First-principles data

| Compound | Symmetry | System | Functional | Remark | Surface electron affinity [eV] | observed |
|---|---|---|---|---|---|---|
| RbCd(CO3)F | P-6m2 | (10-10) surface, ending in CdF over O, from the bulk band edges | HSE06 hybrid DFT | - | 3.73 | - |
| KNaMoO2F4 | P4/nmm | (111) surface, ending in O over MoF3, from the bulk band edges | HSE06 hybrid DFT | - | 4.78 | - |
| K3SmAs2S8 | C2/c | (11-1) surface, ending in K over half a plane of K and 3 S, from the bulk band edges | HSE06 hybrid DFT | 4f levels left out | 2.12 | - |
| ordered In0.25Ga0.75N(110) | P-43m, #215 | N-terminated, with 2 Ga beneath, from the bulk band edges | HSE06 hybrid DFT | - | 4.38 | - |
| Ba2LaSbO6(01-12) | R-3, #148 | terminated by 2 O, with LaSb beneath, from the bulk band edges | HSE06 hybrid DFT | - | 0.05 | - |
| NaNdSe2(11-20) | R-3m, #166 | slab thickness = 4.2 Å | DFT (PBEsol) | - | 4.17 | - |
| Sr2CaI6 | C2/m, #12 | 2D sheet, 1L | HSE06+D3 | - | 2.32 | - |
| Cu2O(111) | Fd-3m, #227 | terminated by half a plane of Cu, with O beneath, from the bulk band edges | HSE06 hybrid DFT | - | 2.53 | Cu2O (cuprite, Pn-3m): surface electron affinity = 3.2 eV |